First-principles data

r²SCAN+rVV10 predicts that C6H6ClO2PSn (P-1) has a volume per atom of 12 A^3/atom.

r²SCAN+rVV10 predicts that RuRhInSb4 (P4mm) has a volume per atom of 23 A^3/atom.

DFT-r2SCAN predicts that FeSi-type RuSi (P213) has a volume per atom of 13 A^3/atom.

MACE-MPA-0 (machine-learned potential) gives YNi2SiP (I4mm) a volume per atom of 15 A^3/atom.

r²SCAN+rVV10 predicts that rhombohedral BaTiO3 (R3m) (biaxial ε∥ = +2.4%, (0001) plane) has a volume per atom of 13 A^3/atom. In experiments on unstrained BaTiO3 (R3m), the volume is 12.85 Å³/atom (diffraction).

r²SCAN+rVV10 predicts that C5H11NNiO7S (P21) has a volume per atom of 9 A^3/atom. Measurements on C5H11NNiO7S (P21) find a volume of 9.33 Å³/atom (293 K, diffraction).

DFT-PBEsol predicts that HfZrTi2Ge8 (Pmm2) (1 + 1 superlattice) has a volume per atom of 17 A^3/atom.

PET-MAD-S 1.6+D3(BJ) (machine-learned potential) predicts that calcium ferrite-type SrIn2O4 (biaxial ε∥ = -2%, (010) plane) has a volume per atom of 13 A^3/atom. In experiments on unstrained SrIn2O4 (Pnma), the volume is 13.10 Å³/atom (diffraction).